First-principles data

With r2SCAN+rVV10, we obtain for Br6 Cd2 Na1 Tl1 (space group C2/c) a mean atomic volume of 34.5 Å³ per atom. With DFT-PBEsol, we obtain for Si8 Ta1 W3 (space group C2/m) a mean atomic volume of 13.7 Å³ per atom. With DFT (r2SCAN), we obtain for Mn4 Nb4 P4 Ta1 (space group I4/m) a mean atomic volume of 13.8 Å³ per atom. With MACE-MPA-0 (machine-learned potential), we obtain for Np1 Si2 (space group C2/c) (uniaxial strain ∥ [010]: +3.6%) a mean atomic volume of 18.7 Å³ per atom. Calculations on BaPd2SnSb (space group P4/nmm) with DFT (r2SCAN) yield a mean atomic volume of 24.4 Å³ per atom. Calculations on NbSiAs (space group P4/nmm) (-2% biaxial strain in the (110) plane) with MACE-MPA-0 (machine-learned potential) yield a mean atomic volume of 16.0 Å³ per atom. As measured, unstrained NbSiAs (P4/nmm) has a volume of 16.04 Å³/atom (diffraction). With DFT-PBEsol, we obtain for Ga4N3As (space group P3m1) (+3% uniaxial strain along [1-100]) a mean atomic volume of 13.9 Å³ per atom. Calculations on C2H8ClNOSn (space group P-1) with rVV10 yield a mean atomic volume of 11.3 Å³ per atom. With DFT (r2SCAN), we obtain for Ga4 Rh2 Ru1 Y1 (space group R-3m) a mean atomic volume of 16.2 Å³ per atom. With DFT (r2SCAN), we obtain for Fe1 Mn1 Ni6 (space group P4/mmm) a mean atomic volume of 11.0 Å³ per atom. Calculations on In2 O4 Sr1 (space group Pnma) (uniaxial strain ∥ [001]: +2.4%) with DFT-PBEsol yield a mean atomic volume of 13.3 Å³ per atom. Measurements on unstrained In2 O4 Sr1 (Pnma) find a volume of 13.10 Å³/atom (diffraction). Calculations on Fe2CoAl8 (space group C2/m) with DFT (r2SCAN) yield a mean atomic volume of 14.3 Å³ per atom. Calculations on Mo1 O4 Zr1 (space group I41/amd) with r2SCAN+U yield a mean atomic volume of 10.5 Å³ per atom. With DFT (r2SCAN), we obtain for C2 Ge1 Sn1 Zr4 (space group P-6m2) a mean atomic volume of 17.3 Å³ per atom. Calculations on Co2 Ge2 Zr1 (space group Fmmm) with hybrid DFT (HSE06) yield a mean atomic volume of 14.2 Å³ per atom. Calculations on Ni5Rh2Cu2 (space group C2/m) with DFT (r2SCAN) yield a mean atomic volume of 11.6 Å³ per atom. With DFT (r2SCAN), we obtain for Ti6PtAu (space group Pm-3) a mean atomic volume of 16.2 Å³ per atom. Calculations on Ni1 Ru1 W2 (space group Pmm2) (uniaxial strain ∥ [001]: +2%) with AM05 yield a mean atomic volume of 13.9 Å³ per atom. Calculations on B1 C3 Hf2 Zr4 (space group C2) with DFT (r2SCAN) yield a mean atomic volume of 15.8 Å³ per atom. Calculations on Sr2Pd4As3 (space group I-4m2) (at 6 GPa) with DFT-PBEsol yield a mean atomic volume of 19.2 Å³ per atom. With DFT-PBEsol, we obtain for Au4 Bi4 Cu1 (space group I-42m) (external pressure of 2 GPa) a mean atomic volume of 23.1 Å³ per atom. Calculations on Fe3Al (space group Fm-3m) (+1.2% biaxial strain in the (111) plane) with hybrid DFT (HSE06) yield a mean atomic volume of 12.7 Å³ per atom. With r2SCAN+rVV10, we obtain for C1 Cr2 Sn1 (space group R3m) a mean atomic volume of 13.4 Å³ per atom. Calculations on hcp Ru (space group P63/mmc) with DFT (r2SCAN) yield a mean atomic volume of 13.5 Å³ per atom. In experiments on it, the volume is 13.55 Å³/atom (diffraction). Calculations on C18H10Se2 (space group P21/c) with r2SCAN+D3(BJ) yield a mean atomic volume of 10.7 Å³ per atom. Calculations on Zn2Pt3 (space group R-3m) with DFT (r2SCAN) yield a mean atomic volume of 14.8 Å³ per atom. With DFT-PBEsol, we obtain for Te4 V3 (space group C2/m) a mean atomic volume of 21.1 Å³ per atom. Experimentally, it has a volume of 22.29 Å³/atom (diffraction). Calculations on Hf1 Ir1 Si5 (space group P4/mmm) with PET-MAD-S 1.6 (machine-learned potential) yield a mean atomic volume of 15.7 Å³ per atom. With DFT-PBEsol, we obtain for Cs4 Cu1 Rb1 Sb2 (space group R-3m) a mean atomic volume of 42.0 Å³ per atom. With r2SCAN+U+rVV10, we obtain for Li7 O16 W5 (space group Cm) a mean atomic volume of 10.5 Å³ per atom. With DFT (r2SCAN), we obtain for Ca2AuGe2 (space group C2/m) a mean atomic volume of 22.6 Å³ per atom. With DFT (r2SCAN), we obtain for Co3 La8 (space group R-3) a mean atomic volume of 30.6 Å³ per atom.